Simulation summary

In the lab, CBrN (Pmmn) at ambient pressure shows a highest zone-centre phonon of 2190 cm⁻¹ (polycrystal, 78 K, Raman). PET-OMat-S+D3(BJ) (machine-learned potential) gives CBrN (Pmmn) (at 2 GPa) (remark: without LO-TO splitting) a highest zone-center phonon frequency of 2229 cm-1. r2SCAN meta-GGA predicts that LaMg3Cu8 (R3m) has a volume of 15.3 Å³/atom. DFT (PBEsol) gives ordered Sn0.25Si0.75 (Imm2) (+0.8% uniaxial strain along [001]) a lowest optical phonon at the zone centre (negative if imaginary) of 42.12 cm⁻¹. r2SCAN+rVV10 predicts that CaHgGa2Br8 (R-3) has a nearest neighbours (Ga–Br) of 2.26 Å, a nearest neighbours (Ca–Br) of 2.90 Å and a nearest neighbours (Hg–Br) of 3.81 Å. r2SCAN meta-GGA gives a (101) slab of Cu3EuPb2Sr2O8 (P4/mmm) (outermost layer 0.5 O (out of CuO2), subsurface half a plane of Cu, CuO1.5 (out of CuO2) and O) a work function of 4.16 eV. r2SCAN, from the elastic constants predicts that TlHgO (C2/m) has a longitudinal sound speed of a polycrystal of 1.89 km/s, a shear sound speed of a polycrystal of 1.00 km/s and a Debye temperature from the elastic constants of 104 K. SevenNet-0 (machine-learned potential) gives VLiBeO4 (I-4) (+0.75% biaxial strain in the (100) plane) an energy relative to the unstrained cell of 0.373 meV/atom and a mean in-plane stress, positive in tension of 0.688 GPa. MACE-MPA-0 (machine-learned potential) predicts that Zr4C2AsSe (P-6m2) has a shear modulus (Hill average) of 84.83 GPa, a Young's modulus (Hill average) of 213.8 GPa, an elastic constant C11 of 247.9 GPa, an elastic constant C12 of 79.46 GPa, an elastic constant C13 of 108.5 GPa and an elastic constant C33 of 251.8 GPa. r2SCAN+rVV10 shifted to the HSE06 gap predicts that PaNaRbS3 (P21/m) has a refractive index at 589 nm (at 23° from c) of 2.06, a refractive index at 589 nm (at 26° from a) of 2.28 and a refractive index at 589 nm (along b) of 2.36. r2SCAN+rVV10 gives the (0001) surface of Gd2(C3H2O6)3·6H2O (R32) (ending in Gd over 3 O, from the bulk band edges) a surface ionization energy of 7.14 eV. r2SCAN meta-GGA gives Zn2GeF8 (C2/m) a strongest infrared line of 593 cm-1, a strongest infrared line's intensity of 485 km/mol, a total infrared intensity of 2707 km/mol and a highest polar longitudinal frequency of 677 cm-1. r2SCAN meta-GGA predicts that InAu6Pt (Amm2) has a states at the Fermi level per eV per atom of its element (Pt 5d) of 0.40, a states at the Fermi level per eV per atom of its element (Au 5d) of 0.11, a states at the Fermi level per eV per atom of its element (In 5s) of 0.10 and a states at the Fermi level per eV per atom of its element (In 5p) of 0.48.